formula & symmetry & system & functional & remark & result & experiment \\
\hline
Al1 C1 O1 Sc1 & P63mc & - & DFT (r2SCAN) & - & largest shear thickness coupling k2 3.1 %; largest clamped film e31f 0.88 C/m²; largest harvesting figure 6.3 GPa & - \\
P1 Sc4 Se3 & Pm-3m & under biaxial strain of +2% in the (111) plane, other dimensions fixed & DFT-PBEsol & - & lowest optical phonon at the zone centre (negative if imaginary) 71.51 cm⁻¹ & - \\
4H-SiC & - & vacancy–C complex (Vac_Si–C_Si) & hybrid DFT (HSE06) & C_Si–v_Si can rearrange into a lower defect & transition level above valence band (0/-1) 1.42 eV; transition level below conduction band (0/-1) 1.72 eV; transition level above valence band (-1/-2) 2.39 eV; transition level below conduction band (-1/-2) 0.75 eV; transition level above valence band (-2/-3) 2.77 eV; transition level below conduction band (-2/-3) 0.37 eV & - \\
Mg2B2O5 & P21/c & - & DFT (r2SCAN) & - & static permittivity 6.7 & Mg2B2O5 (P-1): static permittivity = 6.6 (polycrystal, 97% dense, dielectric resonator) \\
Ce1 P2 S7 Tl2 & P21/c & (10-2) facet, top layer Tl, then S & r2SCAN+rVV10 & - & highest filled level of the slab below the vacuum 4.57 eV; tensile surface stress averaged over directions 0.2 N/m & - \\
C7H4BrNS & P21 & at 3 GPa & HSE06+D3 & - & lattice constant a 3.684 Å; lattice constant b 9.252 Å; lattice constant c 9.005 Å; density 2.327 g/cm³; mean distance to the nearest neighbour 1.252 Å; shortest distance from Br to its first shell of neighbours 1.882 Å & - \\
InSbTe2 & R3m & - & r2SCAN+rVV10 & - & states at Fermi level with spin-orbit coupling 0.04 per eV per atom & - \\
TaY gate on a-HfO2 & - & - & r2SCAN with HSE06 band edges & a learned potential made the glass; doubtful & hole barrier 4.56 eV & - \\